Computed values

Formula	Space group	Case	Theory	Remark	Result	experimental value
rhombohedral AlGa3InSb5	R3m	(0001)-plane biaxial strain: +2%	PET-OMat-S (machine-learned potential)	-	lowest optical phonon frequency at Γ (imaginary shown as negative) 28.28 cm-1	-
Si2ON2	Cmc21	Nb on Si's site	HSE06	-	no-phonon line energy for electron trapping by the defect in charge state +1 3.58 eV; Franck-Condon shift dFC for capture of an electron by a center of charge +1 0.91 eV; mean phonon energy Eph for capture of an electron by the +1 charge state 109 meV; lower-bound Huang-Rhys factor for capture of an electron by the defect with charge +1 8.3; classical electron capture barrier ΔEb (initial charge +1) 1.97 eV; PL band maximum ħω_max for radiative capture of a CBM electron in charge state +1 2.67 eV	-
monoclinic Ag2Cr2MnS6	C2/m	-	r2SCAN	-	computed direct-gap volume deformation potential aV -1.13 eV; logarithmic volume derivative of the magnetic moment 0.24; bulk modulus (K) 29.6 GPa	-
SnGeSeTe	R3m	at 1 GPa	r2SCAN+SOC	-	computed energy gap 0.44 eV	-
Ti2Al3Ir3	R-3m	-	WC	-	DOS within ~0.4 eV of EF 0.467 states/eV per atom	-
SiBr4	I-42m	at 1 GPa	HSE06+D3	-	lowest optical phonon frequency at Γ (imaginary shown as negative) 43.47 cm-1	-
monoclinic S3SeSr4	C2/m	(31-1) facet	r2SCAN	-	surface ionisation energy 4.74 eV	-
tetragonal B2C2Y	P4/mbm	-	r2SCAN	-	pressure shift rate of the highest-frequency vibrational mode 6.3 cm-1/GPa; mode Grüneisen parameter γ of the highest optical phonon 0.76; lowest mode Grüneisen parameter γi, excluding modes below 50 cm-1 0.06; bulk modulus of elasticity 162 GPa	bulk modulus = 116 GPa (polycrystal)
rhombohedral HfNb3O6	R-3	missing O atom, at (0.02, 0.2, 0.67), Wyckoff 18f	r2SCAN with HSE06 band edges	further charges may be stable	trap level Et − Ev (0/−) 1.46 eV; trap depth Ec − Et (0/−) 0.54 eV; trap level Et − Ev (−/2−) 1.79 eV; trap depth Ec − Et (−/2−) 0.22 eV	-
1T-platinum disulfide	-	temp. 300 K	r2SCAN+rVV10	-	median speed of heat-carrying phonons along the lowest-κ direction 1.0 km s⁻¹; median phonon lifetime (heat-carrying modes, minimum-κ direction) 98 ps	-
orthorhombic O7SeTe2	Pmn2_1	-	r2SCAN+rVV10	-	formation energy relative to the convex hull 37 meV atom⁻¹; E_coh per atom 3.70 eV per atom; mass per unit volume 4.92 g/cm3; spin-orbit-corrected formation energy per atom -0.926 eV per atom	density = 4.85 g/cm³ (X-ray diffraction)
rhombohedral Pb5Se2Te3	R-3m	(11-20) facet, 4.5 Å slab	PET-MAD-S 1.6 (machine-learned potential)	-	surface energy γ 0.22 J/m²	-
tetragonal GePd9Zr2	P4/mmm	-	r2SCAN	-	400–700 nm absorption cross section per volume of a sphere in water in the small-particle limit 9.5 μm²/μm³; 700–1350 nm absorption cross section per volume of a sphere in water in the small-particle limit 2.8 μm²/μm³	-
tetragonal InRh5Y2Zn2	P4/mbm	-	r2SCAN	-	principal component of the electric field gradient at the indium site -2.58 ×10²¹ V/m²; quadrupole asymmetry parameter for indium 0.00; magnitude of CQ(In) 48.2 MHz; max. NQR freq. (In) 8.03 MHz	-
cubic MoNiTi2	Fm-3m	-	r2SCAN	metallic, and in good metals electrons carry most of the heat	electronic thermal conductivity from the Wiedemann–Franz law at 300 K 60 W m-1 K-1; B/G ratio 2.15; speed of sound (longitudinal) 6.34 km s⁻¹; shear sound velocity 3.39 km s⁻¹; average acoustic velocity 3.79 km s⁻¹; TD 464 K; κ_min 1.2 W m-1 K-1	-
monoclinic Mg5MnO6	C2/m	-	r2SCAN+U	-	formation energy relative to the convex hull 16 meV atom⁻¹; mass per unit volume 3.92 g/cm3	-
orthorhombic Au2GaNi	Pmmm	-	PBEsol	-	formation enthalpy -0.04 eV per atom	-
rhombohedral AlMo3Nb3Sn	R3	-	r2SCAN	-	average partial charge on niobium by Bader partitioning 0.53 e; average partial charge on molybdenum by Bader partitioning -0.44 e; average partial charge on aluminum by Bader partitioning 0.46 e; average partial charge on tin by Bader partitioning -0.71 e	-
Zr4AgCu	P4/mmm	-	MACE-MPA-0 (machine-learned potential)	-	lowest optical phonon frequency at Γ (imaginary shown as negative) 73.04 cm-1	-
Mg2Bi2O7	C2/m	on the lattice of Mg2V2O7	r2SCAN	-	lowest optical phonon frequency at Γ (imaginary shown as negative) -185.9 cm-1	-
V3Rh/SiGe(001) stack	-	-	r2SCAN	-	areal energy density of the interface 0.79 J/m²	-
hexagonal AsLaPd	P6_3/mmc	free carriers (electrons)	r2SCAN with spin–orbit coupling	The undoped crystal's own electrons and holes change the coefficient by 10 μV/K or more up to 10²¹ per cm³ at 300 K, up to 10²¹ at 600 K and up to 10²¹ at 900 K, and the second set's often at heavier doping and lower temperature too. Those values, of which some even have their sign reversed, hang on the overlap, and on giving electrons and holes the same relaxation time. r2SCAN can close a real gap. HSE06 gives these bands no gap	largest ratio of power factor to scattering time at 300 K 6.7 ×10¹⁰ W/(m K² s); largest ratio of power factor to scattering time at 600 K 21 ×10¹⁰ W/(m K² s); largest ratio of power factor to scattering time at 900 K 21 ×10¹⁰ W/(m K² s)	-
trigonal AsGa2In2Sb3	P3m1	-	MACE-MPA-0 (machine-learned potential)	-	formation enthalpy -0.13 eV per atom	-
SrCa3O4	Pm-3m	interstitial H	the study of a defect (r2SCAN, against HSE06's band edges)	-	ΔHf of the defect at EF = E_VBM + Eg/2 in its most favorable growth limit 1.52 eV	-